{"formula": "tetragonal YMg2Si2", "sg": "No. 139", "xc": "r²SCAN", "field gradient Vzz (Y) [×10²¹ V/m²]": 1.00, "field gradient's asymmetry (Y)": 0.00, "field gradient Vzz (Mg) [×10²¹ V/m²]": -0.42, "field gradient's asymmetry (Mg)": 0.00, "quadrupole coupling size (Mg) [MHz]": 2.03, "highest NQR line (Mg) [MHz]": 0.609}
{"formula": "orthorhombic Sr2SnS3F2", "sg": "No. 62", "xc": "r2SCAN+SOC", "valence spin splitting [meV]": 0.00, "valence spin splitting coefficient α [eV Å]": 0.00, "conduction spin splitting [meV]": 0.00, "conduction spin splitting coefficient α [eV Å]": 0.00}
{"formula": "rhombohedral RbLi2InCl6", "sg": "No. 148", "xc": "r²SCAN", "volume [Å³/atom]": 28}
{"formula": "cubic LiRbKSb", "sg": "No. 216", "xc": "r²SCAN", "remark": "doubtful", "hole mass (harmonic mean over directions) [m_e]": 1.764}
{"formula": "monoclinic Ca3Ir2Sn4", "sg": "No. 12", "xc": "r²SCAN", "colour CIELAB (L*)": 73, "colour CIELAB (a*)": 2, "colour CIELAB (b*)": -1, "colour CIELAB (C*)": 2}
{"formula": "monoclinic barium tetrafluoroborate", "sg": "No. 12", "xc": "r²SCAN", "shear modulus [GPa]": 15.2, "Young's modulus [GPa]": 40.6, "Poisson ratio": 0.34, "density [g/cm³]": 3.72, "hydrostatic bulk modulus [GPa]": 39.6, "universal anisotropy index": 6.0}
{"formula": "orthorhombic Ca2Al2Hf2O9", "sg": "No. 60", "case": "Li incorporated on the Ca sublattice (Li_{Ca})", "xc": "r2SCAN with HSE06 band edges", "remark": "further charges may be stable", "unpaired electrons (charge 0)": 1, "unpaired electrons (charge -1)": 0.00}
{"formula": "orthorhombic ordered Ta0.5Nb0.5F4", "sg": "No. 65", "xc": "rVV10", "remark": "doubtful: it relaxed to a cell whose proportions differ from the given one's by over 8%", "shear modulus (Hill average) [GPa]": 35.35, "Young's modulus (Hill average) [GPa]": 85.93, "highest zone-centre vibration of the computed cell [cm⁻¹]": 610.2, "energy of mixing from NbF4 and TaF4 in the I4/mmm structure [meV/atom]": -19.66, "Poisson's ratio (Hill average)": 0.216}
{"formula": "K2NiF4-type Sr2ZrO4", "case": "conduction electrons", "xc": "r2SCAN+SOC", "highest power factor over relaxation time (300 K) [×10¹⁰ W/(m K² s)]": 9.1, "highest power factor over relaxation time (600 K) [×10¹⁰ W/(m K² s)]": 18, "highest power factor over relaxation time (900 K) [×10¹⁰ W/(m K² s)]": 27}
{"formula": "Cs2PaI4Br2", "sg": "C2/m", "xc": "r2SCAN+rVV10", "nearest neighbours (Pa–Br) [Å]": 2.76, "nearest neighbours (Pa–I) [Å]": 3.04, "nearest neighbours (Cs–Br) [Å]": 3.72}
{"formula": "orthorhombic CsBeF3", "sg": "No. 62", "case": "free holes", "xc": "r2SCAN+SOC", "remark": "The holes are so heavy that they may hop rather than move in bands, which the calculation assumes", "Seebeck coefficient at 600 K (doping 1e+18 per cm³) [μV/K]": 848, "Seebeck coefficient at 600 K (doping 1e+19 per cm³) [μV/K]": 650, "Seebeck coefficient at 600 K (doping 1e+20 per cm³) [μV/K]": 452, "Seebeck coefficient at 600 K (doping 1e+21 per cm³) [μV/K]": 253}
{"formula": "RaCeMn2O5", "sg": "P4/mmm", "xc": "r2SCAN+U", "permittivity at 633 nm (ε1)": 4.0, "permittivity at 633 nm (ε2)": 0.37}
{"formula": "triclinic Li3FeIrO5", "sg": "No. 2", "xc": "HSE06", "theoretical band gap [eV]": 1.6}
{"formula": "monoclinic MnZnSb", "sg": "No. 11", "xc": "r²SCAN", "net moment [μB/atom]": 0.0}
{"formula": "tetragonal Be2Si2C3", "sg": "No. 137", "xc": "DD-r2SCANH", "theoretical band gap [eV]": 1.9}
{"formula": "amorphous Si0.68B0.17La0.15O0.566N0.849", "xc": "r2SCAN+rVV10", "remark": "a learned potential made the glass", "harmonic heat capacity (500 K) [J/(g K)]": 0.751, "harmonic heat capacity (600 K) [J/(g K)]": 0.802}
{"formula": "Rb2HgNpCl6", "sg": "R-3", "xc": "r2SCAN+rVV10", "mean electron mass [m_e]": 15.00}
{"formula": "monoclinic Na2CeCdO4", "sg": "No. 10", "xc": "r²SCAN", "mean Bader charge (Na) [e]": 0.87, "mean Bader charge (Ce) [e]": 2.26, "mean Bader charge (Cd) [e]": 1.22, "mean Bader charge (O) [e]": -1.30}
{"formula": "orthorhombic ZrAu6In", "sg": "No. 25", "xc": "r²SCAN", "states at the Fermi level [per eV per atom]": 0.40}
{"formula": "tetragonal MgAs2", "sg": "No. 98", "xc": "r2SCAN+SOC", "undoped conductivity over relaxation time (600 K) [×10¹⁸ per Ω m s]": 3e-05, "undoped conductivity over relaxation time (900 K) [×10¹⁸ per Ω m s]": 0.0026}
{"formula": "triclinic K2ZnCr4O14·2H2O", "sg": "No. 2", "experimental value": "volume 13.58 Å³/atom (diffraction)", "xc": "r²SCAN", "volume [Å³/atom]": 13}
{"formula": "trigonal LiLuTeS", "sg": "No. 156", "xc": "r2SCAN+SOC", "valence spin splitting [meV]": 0.00, "conduction spin splitting [meV]": 25}
{"formula": "LaGaTe2", "sg": "P21/m", "case": "Te vacancy, site 2e at 0.72 0.25 0.93", "xc": "r2SCAN+rVV10 with HSE06 band edges", "zero phonon line (electron capture at charge +1) [eV]": 0.80, "relaxation energy (electron capture at charge +1) [eV]": 0.34, "mean phonon energy (electron capture at charge +1) [meV]": 8, "lower bound on the Huang Rhys factor (electron capture at charge +1)": 43.5, "classical barrier to nonradiative capture (electron capture at charge +1) [eV]": 0.15, "emission peak if radiative (electron capture at charge +1) [eV]": 0.45}
{"formula": "orthorhombic LaHfFe10", "sg": "No. 47", "xc": "r²SCAN", "states at the Fermi level per eV per atom of its element (La 5d)": 0.42, "states at the Fermi level per eV per atom of its element (La 4f)": 0.081, "states at the Fermi level per eV per atom of its element (Hf 5d)": 0.37, "states at the Fermi level per eV per atom of its element (Fe 3d)": 0.52}
{"formula": "cubic Mg2IrSn", "sg": "No. 216", "xc": "r²SCAN", "volume [Å³/atom]": 17}
{"formula": "AlB2-type niobium diboride", "sg": "No. 191", "xc": "LDA", "volume [Å³/atom]": 9}
{"formula": "monoclinic VMoRh3", "sg": "No. 15", "xc": "r²SCAN", "field gradient Vzz (V) [×10²¹ V/m²]": -0.87, "field gradient's asymmetry (V)": 0.18, "quadrupole coupling size (V) [MHz]": 1.10, "highest NQR line (V) [MHz]": 0.234, "field gradient Vzz (Mo) [×10²¹ V/m²]": -1.21, "field gradient's asymmetry (Mo)": 0.20}
{"formula": "monoclinic Mg3TeSe2", "sg": "No. 9", "xc": "r2SCAN+rVV10", "rms displacement along one axis at 0 K (Mg) [Å]": 0.062, "rms displacement along one axis at 0 K (Te) [Å]": 0.043, "rms displacement along one axis at 0 K (Se) [Å]": 0.047}
{"formula": "BaRh2AsP", "sg": "Cmcm", "xc": "r²SCAN", "elastic constant (C11) [GPa]": 185, "elastic constant (C12) [GPa]": 55.4, "elastic constant (C13) [GPa]": 37.4, "elastic constant (C22) [GPa]": 110, "elastic constant (C23) [GPa]": 58.2, "elastic constant (C33) [GPa]": 198}
{"formula": "SmAu2Si2", "sg": "I4/mmm", "xc": "r²SCAN", "elastic constant (C11) [GPa]": 196, "elastic constant (C12) [GPa]": 62.6, "elastic constant (C13) [GPa]": 105, "elastic constant (C33) [GPa]": 203, "elastic constant (C44) [GPa]": 70.9, "elastic constant (C66) [GPa]": 34.6}
{"formula": "SnTe2", "sg": "P-3m1", "xc": "r2SCAN+rVV10", "barrier to sliding [meV/Å²]": 2.64, "barrier to sliding, at the harder gap if there are two [meV/Å²]": 2.64}
{"formula": "hexagonal Zr4ZnC2Sb", "sg": "No. 187", "xc": "r²SCAN", "interband ε2 (3 eV)": 12, "interband ε2 (5 eV)": 9.3}